Computed values

LDA run on Mg-Zr compound MgZr2 (C2/m), (10-11) facet, 5.5 Å thick film finished: density of states within about 0.2 eV of the Fermi level = 1.013 states/eV per atom
r2SCAN+rVV10 with HSE06 band edges run on V3B4(110)/ScVO4(100) (remark: this method failed a lab check: a barrier's change between two metals on one substrate) finished: electron barrier = 0.43 eV, hole barrier = 3.71 eV
r2SCAN+D3(BJ) run on C12H18Cd2Cl4N6S2 (P-1) (remark: doubtful) finished: hole mass (harmonic mean over directions) = 6.186 m_e
r2SCAN+rVV10 run on FeAt2 (Ibam) finished: largest spin moment within a sphere = 3.41 μB
BLYP run on cubic SrNbO3 finished: volume = 14 Å³/atom [observed: SrNbO3 (Pnma): volume = 13.07 Å³/atom (diffraction)]
PET-OMat-S (machine-learned potential) run on Ag2CdGeSe3Te (Cm), -0.8% biaxial strain in the (010) plane finished: energy relative to the unstrained cell = 0.677 meV/atom, mean in-plane stress, positive in tension = -0.480 GPa
r²SCAN run on KCoNpN3 (potassium cobalt neptunium nitride) (P-1) finished: formation energy = -0.7 eV/atom
r2SCAN+rVV10 with HSE06 band edges run on Na3Sb(10-11) deposited on cubic BN(110) finished: valence offset (film less substrate) = 3.53 eV, conduction offset (film less substrate) = -1.38 eV
r²SCAN run on UNpNiOs (F-43m) finished: nearest neighbours (Np–Ni) = 2.76 Å, nearest neighbours (U–Np) = 2.76 Å, nearest neighbours (U–Os) = 2.76 Å
r²SCAN run on La-Rh-Pd compound La3RhPd2 (Cmmm) finished: unscreened plasma energy of free electrons = 4.43 eV, least unscreened plasma energy over polarisations = 4.24 eV, lowest plasmon = 10.83 eV, sunlight absorbed by an opaque piece = 45 %, daylight through a 10 nm film = 22 %, width of hyperbolic range = 0.00 eV
r²SCAN run on LuAlO3 (Imma) finished: hydrostatic bulk modulus = 207 GPa
r2SCAN+rVV10 run on amorphous Si91O9 at 2.122 g/cm³ (remark: a learned potential made the glass; this method failed its lab check; its conductivities tend to be low) finished: Allen-Feldman thermal conductivity (600 K) = 0.725 W/(m K)